Computed values

K2ZnSn2Se6 (space group P4/ncc), on the r2SCAN+rVV10 structure / HSE06 with spin-orbit coupling / theoretical band gap Eg: 2.4 eV; vs measured: K2ZnSn2Se6 (tetragonal): band gap 1.71 eV
Hf1 Mo1 Pd1 Ti1 (space group P4mm), (001) biaxial strain, ε = +2.4% / GAM / theoretical band gap Eg: 0.0 eV
Ag1 Au1 K2 S2 (space group Amm2) / DFT (r2SCAN) / theoretical band gap Eg: 1.1 eV
Ba3 Co3 Cu5 O24 Sr5 (space group P1) / r²SCAN+U / theoretical band gap Eg: 0.0 eV
zinc blende HgS / SCAN+rVV10 / theoretical band gap Eg: 0.0 eV; vs measured: HgS (F-43m): optical gap 0.54 eV (film, absorption edge from transmission and reflection)
Ca1 Hg1 P2 Sr1 (space group Cmc2_1) / hybrid DFT (HSE06) / theoretical band gap Eg: 1.2 eV
Ag3 O4 V1 (space group P-43n) / r²SCAN+U / theoretical band gap Eg: 1.1 eV
Bi2 Mg1 O6 Ti1 (space group P1) / hybrid DFT (HSE06) / theoretical band gap Eg: 3.3 eV
Li5CmO5 (space group C2/m) / hybrid DFT (HSE06) / theoretical band gap Eg: 0.5 eV
güggenite (MgCu2O3) / DFT (r2SCAN) / theoretical band gap Eg: 0.0 eV; vs measured: band gap 1.0 eV
Ba1 O2 Zn1 (space group P3_121) / hybrid DFT (HSE06) / theoretical band gap Eg: 4.0 eV
O4 Si1 Ti1 (space group I4_1/a), +4.5% [110] uniaxial strain / QSGW / theoretical band gap Eg: 4.9 eV
Ag5 Al4(1 1 0) slab (space group I4/mmm), 12.3-Å-thick slab / PBEsol+D3(BJ) / theoretical band gap Eg: 0.0 eV
ZnInF5 (space group C2/c) / hybrid DFT (HSE06) / theoretical band gap Eg: 5.7 eV
Cl6 H5 O2 Sb1 (space group C2/c) / hybrid DFT (HSE06) / theoretical band gap Eg: 3.2 eV
NpH2Br6 (space group Pnnm) / hybrid DFT (HSE06) / theoretical band gap Eg: 2.8 eV
antimonselite (Sb2Se3), (100) biaxial strain, ε = -1% / SOGGA11 / theoretical band gap Eg: 1.0 eV; vs measured: unstrained Sb2Se3 (orthorhombic, Pnma): band gap 1.2 eV (0 K, approximate)
Ge1 Sc1 Se3 (space group Cmc2_1) / hybrid DFT (HSE06) / theoretical band gap Eg: 0.0 eV
N1 Ni2 V4 (space group Fd-3m) / DFT (r2SCAN) / theoretical band gap Eg: 0.0 eV
SrPb5Se6 (space group C2/m) / hybrid DFT (HSE06) / theoretical band gap Eg: 1.4 eV
Na2SrMg(PO4)2 (space group P21/c) / hybrid DFT (HSE06) / theoretical band gap Eg: 7.1 eV
C12H10BrNO (space group P-1) / r²SCAN+rVV10 / theoretical band gap Eg: 2.6 eV
Ca4 Mg1 Ni3 O24 Si8 (space group C2) / hybrid DFT (HSE06) / theoretical band gap Eg: 6.0 eV
Nb3 Ta1 Zn4 (space group I4mm) / HSE03 / theoretical band gap Eg: 0.0 eV